Sn$_{2}$P$_{2}$Se$_{6}$ (P2$_{1}$/c) by PBE+D3 -> cell volume per atom 24.6 Å³ per atom; vs experimental value: volume 25.25 Å³/atom (diffraction)
V$_{4}$Se$_{3}$S$_{5}$ (Cm) by rVV10 -> cell volume per atom 19.2 Å³ per atom
B$_{4}$PAsSb$_{2}$ (R3m) by DFT-PBEsol -> cell volume per atom 15.1 Å³ per atom
Ti$_{4}$FeRh (P4/mmm) by DFT-r2SCAN -> cell volume per atom 14.7 Å³ per atom
Ru$_{3}$Zn (I4/mmm) by PET-OMat-S (machine-learned potential) -> cell volume per atom 13.8 Å³ per atom
Ga$_{4}$GeSb$_{2}$Se (I$\bar{4}$2m) by r2SCAN+rVV10 -> cell volume per atom 26.0 Å³ per atom
LiSc2NbO6 (R3), +3% biaxial strain in the (0001) plane by DFT-r2SCAN -> cell volume per atom 12.0 Å³ per atom
ReN$_{2}$ (C2/m) by DFT-r2SCAN -> cell volume per atom 9.1 Å³ per atom